UGe$_{2}$ (Cmmm) (ε$_{biax}$ = +3% in the (100) plane) was studied in HSE, where its DOS within ~0.2 eV of E$_{F}$ equals 0.411 states/eV per atom, its spin polarization P close to the Fermi level equals 2.15 % and its maximum local spin moment equals 1.800 Bohr magnetons. As measured, unstrained UGe2 (orthorhombic, Cmmm) has an ordered moment of 1.5 μB (single crystal, for U).